Simulation summary

compound  symmetry  system  method  remark  result  observed
Sc₂GaN₃  P-3m1  -  PBEsol on HSE06 bands with spin–orbit coupling  -  electron mobility (directional average, 300 K) 382.9 cm² V⁻¹ s⁻¹; in-plane (basal) electron mobility at 300 K 390.2 cm² V⁻¹ s⁻¹; c-axis electron mobility μn (300 K) 368.2 cm² V⁻¹ s⁻¹; directionally averaged hole mobility at 300 K 199.8 cm² V⁻¹ s⁻¹; hole mobility in the ab plane at 300 K 85.30 cm² V⁻¹ s⁻¹; out-of-plane (c-axis) hole mobility at 300 K 428.8 cm² V⁻¹ s⁻¹  -
zinc-blende CdTe  F-43m  +0.8% uniaxial strain along [110]  PBEsol on HSE06 bands with spin–orbit coupling  -  electron mobility (directional average, 300 K) 1302 cm² V⁻¹ s⁻¹; electron mobility μe in the loading direction at T = 300 K 1308 cm² V⁻¹ s⁻¹; average electron mobility perpendicular to the stress at 300 K 1299 cm² V⁻¹ s⁻¹; directionally averaged hole mobility at 300 K 105.9 cm² V⁻¹ s⁻¹; hole mobility parallel to the applied stress at 300 K 86.91 cm² V⁻¹ s⁻¹; average μh normal to the stress axis at 300 K 115.3 cm² V⁻¹ s⁻¹  CdTe (F-43m): hole mobility = 100 cm²/(V s) (300 K, undoped); unstrained CdTe (zincblende, F-43m): electron mobility = 1050 cm²/(V s) (300 K, high purity)
2H-SnS₂  -  at 6 GPa  PBEsol on HSE06 bands with spin–orbit coupling  -  electron mobility (directional average, 300 K) 187.7 cm² V⁻¹ s⁻¹; in-plane (basal) electron mobility at 300 K 161.8 cm² V⁻¹ s⁻¹; c-axis electron mobility μn (300 K) 239.4 cm² V⁻¹ s⁻¹; directionally averaged hole mobility at 300 K 57.17 cm² V⁻¹ s⁻¹; hole mobility in the ab plane at 300 K 23.77 cm² V⁻¹ s⁻¹; out-of-plane (c-axis) hole mobility at 300 K 124.0 cm² V⁻¹ s⁻¹  SnS2 (P-3m1) at ambient pressure: electron mobility = 50 cm²/(V s) (single crystal), electron mobility = 51.5 cm²/(V s) (295 K, Hall mobility, highest value in a review's table)
OsAl2  I4/mmm  -1% biaxial strain in the (110) plane  PBEsol on HSE06 bands with spin–orbit coupling  -  electron mobility (directional average, 300 K) 116.0 cm² V⁻¹ s⁻¹; electron mobility at 300 K averaged over directions in the strained plane 120.7 cm² V⁻¹ s⁻¹; out-of-plane component of the electron mobility μn under in-plane strain (300 K) 106.7 cm² V⁻¹ s⁻¹  -
MgZnO2  P-4m2  -2% biaxial strain in the (100) plane  PBEsol on HSE06 bands with spin–orbit coupling  -  electron mobility (directional average, 300 K) 176.0 cm² V⁻¹ s⁻¹; electron mobility at 300 K averaged over directions in the strained plane 166.5 cm² V⁻¹ s⁻¹; out-of-plane component of the electron mobility μn under in-plane strain (300 K) 195.0 cm² V⁻¹ s⁻¹  -
BeZnSeTe  R3m  -  PBEsol on HSE06 bands with spin–orbit coupling  -  electron mobility (directional average, 300 K) 828.5 cm² V⁻¹ s⁻¹; in-plane (basal) electron mobility at 300 K 826.9 cm² V⁻¹ s⁻¹; c-axis electron mobility μn (300 K) 831.7 cm² V⁻¹ s⁻¹; electron mobility μe in the loading direction at T = 300 K 831.7 cm² V⁻¹ s⁻¹; average electron mobility perpendicular to the stress at 300 K 826.9 cm² V⁻¹ s⁻¹; directionally averaged hole mobility at 300 K 241.7 cm² V⁻¹ s⁻¹  -
rock-salt CaTe  -  -  PBEsol on HSE06 bands with spin–orbit coupling  -  electron mobility (directional average, 300 K) 93.87 cm² V⁻¹ s⁻¹; electron mobility at 300 K averaged over directions in the strained plane 93.87 cm² V⁻¹ s⁻¹; out-of-plane component of the electron mobility μn under in-plane strain (300 K) 93.87 cm² V⁻¹ s⁻¹; directionally averaged hole mobility at 300 K 77.32 cm² V⁻¹ s⁻¹; μh (strain-plane average, 300 K) 77.32 cm² V⁻¹ s⁻¹; out-of-plane hole mobility at 300 K (normal to the strain plane) 77.32 cm² V⁻¹ s⁻¹  -
InAlP₂  P3m1  -0.8% biaxial strain in the (0001) plane  PBEsol on HSE06 bands with spin–orbit coupling  -  electron mobility (directional average, 300 K) 170.6 cm² V⁻¹ s⁻¹; electron mobility at 300 K averaged over directions in the strained plane 166.1 cm² V⁻¹ s⁻¹; out-of-plane component of the electron mobility μn under in-plane strain (300 K) 179.7 cm² V⁻¹ s⁻¹; directionally averaged hole mobility at 300 K 154.5 cm² V⁻¹ s⁻¹; μh (strain-plane average, 300 K) 193.7 cm² V⁻¹ s⁻¹; out-of-plane hole mobility at 300 K (normal to the strain plane) 76.01 cm² V⁻¹ s⁻¹  Al0.5In0.5P (alloy, F-43m): electron mobility = 400 cm²/(V s) (1e+17 carriers per cm³, 300 K, n-type, Se-doped)
CdGeN₂  R-3m  -  PBEsol on HSE06 bands with spin–orbit coupling  -  electron mobility (directional average, 300 K) 979.5 cm² V⁻¹ s⁻¹; in-plane (basal) electron mobility at 300 K 961.3 cm² V⁻¹ s⁻¹; c-axis electron mobility μn (300 K) 1016 cm² V⁻¹ s⁻¹; directionally averaged hole mobility at 300 K 72.75 cm² V⁻¹ s⁻¹; hole mobility in the ab plane at 300 K 58.69 cm² V⁻¹ s⁻¹; out-of-plane (c-axis) hole mobility at 300 K 100.9 cm² V⁻¹ s⁻¹  -
antifluorite Mg₂Si  -  +1% uniaxial strain along [111]  PBEsol on HSE06 bands with spin–orbit coupling  -  electron mobility (directional average, 300 K) 485.1 cm² V⁻¹ s⁻¹; electron mobility μe in the loading direction at T = 300 K 608.8 cm² V⁻¹ s⁻¹; average electron mobility perpendicular to the stress at 300 K 423.2 cm² V⁻¹ s⁻¹; directionally averaged hole mobility at 300 K 172.6 cm² V⁻¹ s⁻¹; hole mobility parallel to the applied stress at 300 K 79.07 cm² V⁻¹ s⁻¹; average μh normal to the stress axis at 300 K 219.3 cm² V⁻¹ s⁻¹  unstrained Mg2Si (Fm-3m): electron mobility = 405 cm²/(V s) (300 K, Hall mobility); unstrained Mg2Si (antifluorite, Fm-3m): hole mobility = 70 cm²/(V s) (298 K)
tetragonal rutile SnO₂  -  -  PBEsol on HSE06 bands with spin–orbit coupling  -  electron mobility (directional average, 300 K) 347.0 cm² V⁻¹ s⁻¹; in-plane (basal) electron mobility at 300 K 297.1 cm² V⁻¹ s⁻¹; c-axis electron mobility μn (300 K) 446.9 cm² V⁻¹ s⁻¹  electron mobility = 255 cm²/(V s) (cassiterite, lattice mobility), electron mobility = 260 cm²/(V s) (approximate)
GaAlP₂  P-4m2  +1.2% biaxial strain in the (110) plane  PBEsol on HSE06 bands with spin–orbit coupling  -  electron mobility (directional average, 300 K) 355.0 cm² V⁻¹ s⁻¹; electron mobility at 300 K averaged over directions in the strained plane 463.4 cm² V⁻¹ s⁻¹; directionally averaged hole mobility at 300 K 250.6 cm² V⁻¹ s⁻¹; μh (strain-plane average, 300 K) 224.1 cm² V⁻¹ s⁻¹; out-of-plane hole mobility at 300 K (normal to the strain plane) 303.6 cm² V⁻¹ s⁻¹  -
SrGaGeH  P3m1  +1% biaxial strain in the (0001) plane  PBEsol on HSE06 bands with spin–orbit coupling  -  electron mobility (directional average, 300 K) 207.3 cm² V⁻¹ s⁻¹; electron mobility at 300 K averaged over directions in the strained plane 283.1 cm² V⁻¹ s⁻¹; out-of-plane component of the electron mobility μn under in-plane strain (300 K) 55.69 cm² V⁻¹ s⁻¹; directionally averaged hole mobility at 300 K 378.6 cm² V⁻¹ s⁻¹; μh (strain-plane average, 300 K) 429.0 cm² V⁻¹ s⁻¹; out-of-plane hole mobility at 300 K (normal to the strain plane) 277.9 cm² V⁻¹ s⁻¹  -
wurtzite ZnO  P63mc  -1% biaxial strain in the (0001) plane  PBEsol on HSE06 bands with spin–orbit coupling  -  electron mobility (directional average, 300 K) 299.9 cm² V⁻¹ s⁻¹; electron mobility at 300 K averaged over directions in the strained plane 316.8 cm² V⁻¹ s⁻¹; out-of-plane component of the electron mobility μn under in-plane strain (300 K) 266.1 cm² V⁻¹ s⁻¹  unstrained ZnO (adamantine, P63mc): electron mobility = 200 cm²/(V s) (300 K, Hall mobility)
2H-SiC  P63mc  -1.6% biaxial strain in the (11-20) plane  PBEsol on HSE06 bands with spin–orbit coupling  -  electron mobility (directional average, 300 K) 1543 cm² V⁻¹ s⁻¹; electron mobility at 300 K averaged over directions in the strained plane 1651 cm² V⁻¹ s⁻¹; out-of-plane component of the electron mobility μn under in-plane strain (300 K) 1329 cm² V⁻¹ s⁻¹; directionally averaged hole mobility at 300 K 263.9 cm² V⁻¹ s⁻¹; μh (strain-plane average, 300 K) 323.1 cm² V⁻¹ s⁻¹; out-of-plane hole mobility at 300 K (normal to the strain plane) 145.4 cm² V⁻¹ s⁻¹  unstrained SiC (4-layer polytype, P63mc): electron mobility = 900 cm²/(V s) (300 K, handbook's upper value for pure samples); unstrained SiC (4H, P63mc): hole mobility = 115 cm²/(V s) (298 K)
HfSiC₂  P3m1  +0.8% biaxial strain in the (0001) plane  PBEsol on HSE06 bands with spin–orbit coupling  -  electron mobility (directional average, 300 K) 543.8 cm² V⁻¹ s⁻¹; electron mobility at 300 K averaged over directions in the strained plane 754.0 cm² V⁻¹ s⁻¹; out-of-plane component of the electron mobility μn under in-plane strain (300 K) 123.2 cm² V⁻¹ s⁻¹  -
Ca3NSb  Pm-3m  +3.6% uniaxial strain along [001]  PBEsol on HSE06 bands with spin–orbit coupling  -  electron mobility (directional average, 300 K) 180.5 cm² V⁻¹ s⁻¹; electron mobility μe in the loading direction at T = 300 K 317.0 cm² V⁻¹ s⁻¹; average electron mobility perpendicular to the stress at 300 K 112.2 cm² V⁻¹ s⁻¹; directionally averaged hole mobility at 300 K 245.8 cm² V⁻¹ s⁻¹; hole mobility parallel to the applied stress at 300 K 164.2 cm² V⁻¹ s⁻¹; average μh normal to the stress axis at 300 K 286.6 cm² V⁻¹ s⁻¹  -
B3 AlP  -  at 8 GPa  PBEsol on HSE06 bands with spin–orbit coupling  -  electron mobility (directional average, 300 K) 638.0 cm² V⁻¹ s⁻¹; directionally averaged hole mobility at 300 K 99.68 cm² V⁻¹ s⁻¹  AlP (F-43m) at ambient pressure: electron mobility = 80 cm²/(V s) (295 K, Hall mobility)
zinc-blende CdSe  -  -0.5% biaxial strain in the (001) plane  PBEsol on HSE06 bands with spin–orbit coupling  -  electron mobility (directional average, 300 K) 759.9 cm² V⁻¹ s⁻¹; electron mobility at 300 K averaged over directions in the strained plane 760.4 cm² V⁻¹ s⁻¹; out-of-plane component of the electron mobility μn under in-plane strain (300 K) 758.9 cm² V⁻¹ s⁻¹; directionally averaged hole mobility at 300 K 51.70 cm² V⁻¹ s⁻¹; μh (strain-plane average, 300 K) 53.46 cm² V⁻¹ s⁻¹; out-of-plane hole mobility at 300 K (normal to the strain plane) 48.16 cm² V⁻¹ s⁻¹  unstrained CdSe (zincblende, F-43m): hole mobility = 10 cm²/(V s) (intrinsic); unstrained CdSe (β, F-43m): electron mobility = 500 cm²/(V s) (single crystal, 300 K, largest measured, nearly pure)
zinc-blende ZnSe  F-43m  -  PBEsol on HSE06 bands with spin–orbit coupling  -  electron mobility (directional average, 300 K) 792.5 cm² V⁻¹ s⁻¹; electron mobility at 300 K averaged over directions in the strained plane 792.5 cm² V⁻¹ s⁻¹; out-of-plane component of the electron mobility μn under in-plane strain (300 K) 792.5 cm² V⁻¹ s⁻¹; directionally averaged hole mobility at 300 K 77.01 cm² V⁻¹ s⁻¹; μh (strain-plane average, 300 K) 77.01 cm² V⁻¹ s⁻¹; out-of-plane hole mobility at 300 K (normal to the strain plane) 77.01 cm² V⁻¹ s⁻¹  electron mobility = 0.053 m²/(V s) (300 K), hole mobility = 28 cm²/(V s) (zincblende, 300 K, intrinsic)
α-MgH2  P42/mnm  -  PBEsol on HSE06 bands with spin–orbit coupling  -  electron mobility (directional average, 300 K) 171.2 cm² V⁻¹ s⁻¹; in-plane (basal) electron mobility at 300 K 162.8 cm² V⁻¹ s⁻¹; c-axis electron mobility μn (300 K) 188.0 cm² V⁻¹ s⁻¹; electron mobility μe in the loading direction at T = 300 K 162.8 cm² V⁻¹ s⁻¹; average electron mobility perpendicular to the stress at 300 K 175.4 cm² V⁻¹ s⁻¹  -
zinc-blende InP  F-43m  -1% biaxial strain in the (110) plane  PBEsol on HSE06 bands with spin–orbit coupling  -  electron mobility (directional average, 300 K) 3655 cm² V⁻¹ s⁻¹; electron mobility at 300 K averaged over directions in the strained plane 3607 cm² V⁻¹ s⁻¹; out-of-plane component of the electron mobility μn under in-plane strain (300 K) 3751 cm² V⁻¹ s⁻¹; directionally averaged hole mobility at 300 K 222.2 cm² V⁻¹ s⁻¹; μh (strain-plane average, 300 K) 284.5 cm² V⁻¹ s⁻¹; out-of-plane hole mobility at 300 K (normal to the strain plane) 97.49 cm² V⁻¹ s⁻¹  unstrained InP (cubic, F-43m): hole mobility = 150 cm²/(V s) (300 K); unstrained InP (zincblende, F-43m): electron mobility = 4500 cm²/(V s) (300 K)
cubic AlAs  -  -  PBEsol on HSE06 bands with spin–orbit coupling  -  electron mobility (directional average, 300 K) 460.9 cm² V⁻¹ s⁻¹; electron mobility μe in the loading direction at T = 300 K 460.9 cm² V⁻¹ s⁻¹; average electron mobility perpendicular to the stress at 300 K 460.9 cm² V⁻¹ s⁻¹; directionally averaged hole mobility at 300 K 187.0 cm² V⁻¹ s⁻¹; hole mobility parallel to the applied stress at 300 K 187.0 cm² V⁻¹ s⁻¹; average μh normal to the stress axis at 300 K 187.0 cm² V⁻¹ s⁻¹  electron mobility = 280 cm²/(V s) (300 K, Hall mobility, highest experimental value), hole mobility = 200 cm²/(V s) (zincblende, 300 K, intrinsic)
InGa₂N₃  I-4m2  -  PBEsol on HSE06 bands with spin–orbit coupling  -  electron mobility (directional average, 300 K) 2056 cm² V⁻¹ s⁻¹; in-plane (basal) electron mobility at 300 K 2016 cm² V⁻¹ s⁻¹; c-axis electron mobility μn (300 K) 2135 cm² V⁻¹ s⁻¹; directionally averaged hole mobility at 300 K 100.3 cm² V⁻¹ s⁻¹; hole mobility in the ab plane at 300 K 104.9 cm² V⁻¹ s⁻¹; out-of-plane (c-axis) hole mobility at 300 K 90.99 cm² V⁻¹ s⁻¹  InGa2N3 (alloy, P63mc): electron mobility = 65 cm²/(V s) (film, doped, 300 nm, 1.7e+19 carriers per cm³, along c, 295 K, Hall mobility, mid-infrared optical Hall effect), electron mobility = 30 cm²/(V s) (film, doped, 300 nm, 1.7e+19 carriers per cm³, in the basal plane, 295 K, Hall mobility, mid-infrared optical Hall effect)
zinc-blende SiGe  -  -0.5% biaxial strain in the (001) plane  PBEsol on HSE06 bands with spin–orbit coupling  -  electron mobility (directional average, 300 K) 1074 cm² V⁻¹ s⁻¹; electron mobility at 300 K averaged over directions in the strained plane 863.3 cm² V⁻¹ s⁻¹; out-of-plane component of the electron mobility μn under in-plane strain (300 K) 1496 cm² V⁻¹ s⁻¹; directionally averaged hole mobility at 300 K 1888 cm² V⁻¹ s⁻¹; μh (strain-plane average, 300 K) 2000 cm² V⁻¹ s⁻¹; out-of-plane hole mobility at 300 K (normal to the strain plane) 1663 cm² V⁻¹ s⁻¹  -
ScInN₂  R-3m  -  PBEsol on HSE06 bands with spin–orbit coupling  doubtful  electron mobility (directional average, 300 K) 111.8 cm² V⁻¹ s⁻¹; in-plane (basal) electron mobility at 300 K 107.6 cm² V⁻¹ s⁻¹; c-axis electron mobility μn (300 K) 120.0 cm² V⁻¹ s⁻¹; electron mobility at 300 K averaged over directions in the strained plane 113.8 cm² V⁻¹ s⁻¹; out-of-plane component of the electron mobility μn under in-plane strain (300 K) 107.6 cm² V⁻¹ s⁻¹; directionally averaged hole mobility at 300 K 143.1 cm² V⁻¹ s⁻¹  -
delafossite AgInO₂  -  -  PBEsol on HSE06 bands with spin–orbit coupling  doubtful  electron mobility (directional average, 300 K) 332.6 cm² V⁻¹ s⁻¹; in-plane (basal) electron mobility at 300 K 295.2 cm² V⁻¹ s⁻¹; c-axis electron mobility μn (300 K) 407.4 cm² V⁻¹ s⁻¹; electron mobility at 300 K averaged over directions in the strained plane 295.2 cm² V⁻¹ s⁻¹; out-of-plane component of the electron mobility μn under in-plane strain (300 K) 407.4 cm² V⁻¹ s⁻¹; directionally averaged hole mobility at 300 K 16.97 cm² V⁻¹ s⁻¹  AgInO2 (delafossite, R-3m): electron mobility = 1.4 cm²/(V s) (film, 3.3e+20 carriers per cm³, 298 K, Hall mobility, n-type, Sn doped), electron mobility = 1.4 cm²/(V s) (film, 3.3e+20 carriers per cm³, 298 K, Hall mobility, Sn-doped, degenerate n-type)
InGaN₂  P-4m2  +1.2% uniaxial strain along [001]  PBEsol on HSE06 bands with spin–orbit coupling  -  electron mobility (directional average, 300 K) 2853 cm² V⁻¹ s⁻¹; electron mobility μe in the loading direction at T = 300 K 2655 cm² V⁻¹ s⁻¹; average electron mobility perpendicular to the stress at 300 K 2952 cm² V⁻¹ s⁻¹; directionally averaged hole mobility at 300 K 124.5 cm² V⁻¹ s⁻¹; hole mobility parallel to the applied stress at 300 K 108.7 cm² V⁻¹ s⁻¹; average μh normal to the stress axis at 300 K 132.3 cm² V⁻¹ s⁻¹  -
InAl₂N₃  P3m1  +3% biaxial strain in the (0001) plane  PBEsol on HSE06 bands with spin–orbit coupling  -  electron mobility (directional average, 300 K) 988.1 cm² V⁻¹ s⁻¹; electron mobility at 300 K averaged over directions in the strained plane 1004 cm² V⁻¹ s⁻¹; out-of-plane component of the electron mobility μn under in-plane strain (300 K) 956.8 cm² V⁻¹ s⁻¹; directionally averaged hole mobility at 300 K 28.77 cm² V⁻¹ s⁻¹; μh (strain-plane average, 300 K) 42.40 cm² V⁻¹ s⁻¹; out-of-plane hole mobility at 300 K (normal to the strain plane) 1.511 cm² V⁻¹ s⁻¹  -
Zn2STe  P-4m2  +2.4% biaxial strain in the (001) plane  PBEsol on HSE06 bands with spin–orbit coupling  -  electron mobility (directional average, 300 K) 510.5 cm² V⁻¹ s⁻¹; electron mobility at 300 K averaged over directions in the strained plane 488.6 cm² V⁻¹ s⁻¹; out-of-plane component of the electron mobility μn under in-plane strain (300 K) 554.2 cm² V⁻¹ s⁻¹; directionally averaged hole mobility at 300 K 136.3 cm² V⁻¹ s⁻¹; μh (strain-plane average, 300 K) 164.8 cm² V⁻¹ s⁻¹; out-of-plane hole mobility at 300 K (normal to the strain plane) 79.43 cm² V⁻¹ s⁻¹  -
zinc-blende GaAs  F-43m  +4.5% biaxial strain in the (001) plane  PBEsol on HSE06 bands with spin–orbit coupling  -  electron mobility (directional average, 300 K) 13460 cm² V⁻¹ s⁻¹; electron mobility at 300 K averaged over directions in the strained plane 12200 cm² V⁻¹ s⁻¹; out-of-plane component of the electron mobility μn under in-plane strain (300 K) 15970 cm² V⁻¹ s⁻¹; directionally averaged hole mobility at 300 K 1726 cm² V⁻¹ s⁻¹; μh (strain-plane average, 300 K) 942.7 cm² V⁻¹ s⁻¹; out-of-plane hole mobility at 300 K (normal to the strain plane) 3293 cm² V⁻¹ s⁻¹  unstrained GaAs (F-43m): electron mobility = 8000 cm²/(V s) (295 K, Hall mobility), hole mobility = 400 cm²/(V s) (bulk)
InAl2BN4  P-42m  -1% uniaxial strain along [001]  PBEsol on HSE06 bands with spin–orbit coupling  -  electron mobility (directional average, 300 K) 732.2 cm² V⁻¹ s⁻¹; electron mobility μe in the loading direction at T = 300 K 528.3 cm² V⁻¹ s⁻¹; average electron mobility perpendicular to the stress at 300 K 834.1 cm² V⁻¹ s⁻¹; directionally averaged hole mobility at 300 K 203.1 cm² V⁻¹ s⁻¹; hole mobility parallel to the applied stress at 300 K 357.7 cm² V⁻¹ s⁻¹; average μh normal to the stress axis at 300 K 125.8 cm² V⁻¹ s⁻¹  -